r2SCAN predicts that LuScCu2O2Se2 [P4mm] (at 10 GPa) has a volume of 14 Å³/atom.

rVV10 gives monoclinic SrH2Se2 [C2/m] a volume of 25 Å³/atom.

r2SCAN predicts that monoclinic Hf2FeP [P2_1/m] has an elastic constant (C46) of 15.6 GPa.

PBEsol predicts that a neutral Ag-site vacancy (site 1 of 3) in monoclinic MgAg3 [C2/m] (32-atom cell, Ag-rich) has a defect formation energy of 1.0 eV.

r2SCAN gives amorphous La$_{0.6}$Al$_{0.33}$Sc$_{0.07}$O$_{x}$N$_{y}$ (N/(N+O) = 0.43) (remark: a learned potential made the glass) a static dielectric constant of 24.252.

PBEsol predicts that cubic PdO2 [Pa-3] (remark: doubtful: the cell is unstable against strain in DFT) has an elastic constant C11 of 110.6 GPa, an elastic constant C12 of 179.0 GPa and an elastic constant C44 of 22.99 GPa.

PBEsol gives the (100) orthorhombic CaMgCu surface [Pbcm] (11.4 Å film) a mean distance to the nearest neighbour of 2.812 Å, a distance between the film's outermost nuclei of 9.553 Å and a shortest distance between two atoms of 2.705 Å.

r2SCAN predicts that orthorhombic Sr2InN [Cmcm] has a shear modulus of 25 GPa and a Young's modulus of 62 GPa.

r2SCAN gives tetragonal CrCuGa2 [P4/mmm] a net moment of 0.0 μB/atom.

PBE0 gives rhombohedral ordered Sn0.6Si0.3Ge0.1 [R3m] (at 6 GPa) a calculated smallest direct gap of 0.969 eV.

PET-OMat-S (machine-learned potential) gives monoclinic Fe3CoPtNi5 [Pm] a volume of 12 Å³/atom.

LDA gives a Pb atom occupying a Sn lattice site in hexagonal ZrRhSn [P-62c] (1 in 12) (remark: doubtful: it includes the strain energy of another functional's geometry) a substitution energy of 0.9 eV.

r2SCAN gives rhombohedral CaRhPd2In4 [R-3m] a nearest neighbours (Pd–In) of 2.76 Å, a nearest neighbours (Rh–In) of 2.77 Å and a nearest neighbours (Ca–In) of 3.27 Å.

r2SCAN gives tetragonal TaIr2Zn [I4/mmm] a volume of 15 Å³/atom.

r2SCAN gives NaFeO3 [R-3c] a volume of 10 Å³/atom.

r2SCAN gives orthorhombic CaCo2In3 [Cmcm] a site moments (Ca) of -0.03 μB and a site moments (Co) of 1.66 μB.

r2SCAN gives the (321) surface of Mg5ZnGa2 [I4/mcm] a work function of 3.8 eV.

r2SCAN predicts that D022 VAl3 [I4/mmm] (at 300 K) (remark: metallic, and in good metals electrons carry most of the heat; the lattice part leaves out scattering by electrons, so may be too high) has a lattice thermal conductivity of 43 W/(m K), an isotopically pure lattice thermal conductivity of 43 W/(m K), a lattice thermal conductivity in 100 nm grains of 29 W/(m K), a lattice thermal diffusivity of 18 mm²/s, an isochoric heat capacity of 2.45 MJ/(m³ K) and a heat capacity weighted anharmonic linewidth percent of frequency of 0.35.

LAK gives tetragonal BiOI [P4/nmm] a calculated least direct gap of 2.16 eV. As measured, it has a smallest direct gap of 1.94 eV (298 K, optical absorption).

PBEsol gives monoclinic ZnSiPSb [Cc] a bulk modulus of 72 GPa.

r²SCAN+rVV10 with HSE06 band edges gives t-ZrO2(100)/SnWO4(010) a valence offset (film less substrate) of -2.16 eV and a conduction offset (film less substrate) of 1.76 eV.

HSE06 gives a N–Al defect pair (N_O–Al_Sn) in rutile SnO2 a binding energy (positive if they attract) (Fermi level at the conduction band's bottom) of -0.29 eV.

r2SCAN gives the (001) surface of SmAsS [Pnma] (ending in As over SmS) a tensile surface stress averaged over directions of 0.3 N/m.

r²SCAN+rVV10 with HSE06 band edges gives Ge on Se's site in Tl2GeSe3 [P-1] (site 2i at 0.48 0.6 0.74) (remark: further charges may be stable) a transition level above valence band (+2/+1) of 0.52 eV, a transition level below conduction band (+2/+1) of 1.08 eV, a transition level above valence band (+1/0) of 0.71 eV, a transition level below conduction band (+1/0) of 0.89 eV, a transition level above valence band (0/-2) of 1.05 eV and a transition level below conduction band (0/-2) of 0.55 eV.

r²SCAN+rVV10 predicts that PN2H [P212121] has an energy of formation of -0.5 eV/atom.

r2SCAN gives orthorhombic Ba2HfOS3 [Immm] a mean phonon frequency (Ba) of 86 cm-1, a mean phonon frequency (Hf) of 129 cm-1, a mean phonon frequency (O) of 330 cm-1 and a mean phonon frequency (S) of 219 cm-1.

r2SCAN predicts that Ti2AuSn [P4/mmm] has a shear modulus of 65.0 GPa, a Young's modulus of 167 GPa, a Poisson ratio of 0.28, a density of 9.48 g/cm³, a hydrostatic bulk modulus of 128 GPa and a universal anisotropy index of 0.56.

r2SCAN predicts that LaRu4Sb12 [Im-3] has an isotropic shear modulus of 56.3 GPa, an isotropic Young's modulus of 143 GPa, an isotropic Poisson's ratio of 0.265, an elastic constant C11 of 206 GPa, an elastic constant C12 of 48.9 GPa and an elastic constant C13 of 48.9 GPa. Experimentally, it has a C11 of 167.6 GPa (single crystal, 77 K, ultrasound).

r2SCAN gives triclinic Sr11Ru10O33 [P-1] a net moment of 0.0 μB/atom.

N12 predicts that TaNb2Mo3Al2 [C2] has a volume of 16 Å³/atom.

r2SCAN predicts that orthorhombic Zn6InGa6 [Immm] has an electrons per atom (filled shells, Ga 4s) of 1.5, a band centre from the Fermi level (filled shells, Ga 4s) of -5.82 eV, an electrons per atom (filled shells, Ga 4p) of 2.5 and a band centre from the Fermi level (filled shells, Ga 4p) of -4.01 eV.

r2SCAN gives the (015) orthorhombic Zr3Mn4Si4 surface [Immm] a work function of 4.0 eV.